DFT results

| compound | symmetry | system | method | result | experiment |
|---|---|---|---|---|---|
| CaGaH5 | P21 | +3% biaxial strain in the (001) plane, other dimensions held | LDA | theoretical min. direct gap 2.408 eV | - |
| CdZn2Se2Te | P3m1 | (11-20) surface, 4.2 Å film | HISS+SOC | theoretical min. direct gap 3.369 eV | - |
| monoclinic ZnHgSe2 | No. 8 | at 2 GPa | r²SCAN | theoretical min. direct gap 0.438 eV | - |
| monoclinic Al5P2As3 | No. 8 | at 6 GPa | PBEsol | theoretical min. direct gap 1.610 eV | - |
| rhombohedral B2AsSb | No. 160 | +3% [1-100] uniaxial strain, lateral dimensions fixed | HSE12s | theoretical min. direct gap 1.647 eV | - |
| tetragonal AgRb3Br2 | No. 139 | - | MS0 | theoretical min. direct gap 2.102 eV | - |
| rhombohedral Zn3Hg2Se4Te | No. 160 | at 6 GPa | HSE06 | theoretical min. direct gap 0.785 eV | - |
| Na3TaS4 | P-43m | - | HSE06 | theoretical min. direct gap 4.187 eV | - |
| rhombohedral TiLu2MgO6(11-20) | No. 148 | 8.1 Å thick layer | HSE06 | theoretical min. direct gap 4.980 eV | - |
| tetragonal GaMg2AgS4 | No. 121 | - | r²SCAN | theoretical min. direct gap 2.723 eV | - |
| tetragonal ZnBeGe2As4 | No. 82 | +1% [110] uniaxial strain, lateral dimensions fixed | PBEsol+D3 | theoretical min. direct gap 0.630 eV | - |
| Sn2SSe3 | C2 | - | PBEsol0 | theoretical min. direct gap 2.979 eV | - |
| tetragonal AlIn5As6 | No. 115 | same cell size and shape as In5AlP6 | TPSSh | theoretical min. direct gap 1.197 eV | - |
| tetragonal PbCaTe2 | No. 123 | - | HSE06 | theoretical min. direct gap 1.401 eV; Voigt–Reuss–Hill shear modulus 24.65 GPa; aggregate Young's modulus Y (VRH) 61.61 GPa; second-order elastic constant C11 74.74 GPa; second-order elastic constant C12 39.41 GPa; second-order elastic constant C13 10.64 GPa | - |
| cubic TiCd6O8 | No. 225 | - | r²SCAN | theoretical min. direct gap 0.821 eV | - |
| monoclinic Cu2ThK2S4 | No. 12 | - | CAM-B3LYP+SOC | theoretical min. direct gap 4.810 eV | optical gap = 2.17 eV (at an unstated temperature, by optical spectroscopy) |
| rhombohedral Bi2SrO4 | No. 166 | +4.5% [11-20] uniaxial strain, lateral dimensions fixed | r2SCAN+D3(BJ) | theoretical min. direct gap 2.830 eV | - |
| rhombohedral carbon diselenide | No. 167 | at 1 GPa | GW (G₀W₀@r2SCAN) | theoretical min. direct gap 4.099 eV | - |
| triclinic C20F14N4 | No. 2 | at 3 GPa | DD-RSH-CAM | theoretical min. direct gap 3.818 eV | - |
| MgTiO3 | P-1 | (100) surface, 10.0 Å film | r2SCAN+D3(BJ) | theoretical min. direct gap 4.024 eV | bulk MgTiO3 (geikielite, R-3): band gap = 3.7 eV |
| C40 chromium disilicide | No. 180 | under uniaxial strain of +3% in the [11-20] direction | LDA | theoretical min. direct gap 0.428 eV | unstrained CrSi2 (P6222): smallest direct gap = 0.67 eV (optical absorption) |
| monoclinic C4F12O5Sb2 | No. 15 | - | HSE06+D3(BJ) | theoretical min. direct gap 6.357 eV | - |
| rhombohedral BiInNa2Br6 | No. 146 | - | HSE06 | theoretical min. direct gap 3.107 eV; hole effective mass m_h* harmonically averaged over directions 0.709 m₀ | - |
| triclinic Ba4Si2N4Br2ICl | No. 1 | - | r²SCAN | theoretical min. direct gap 3.164 eV | - |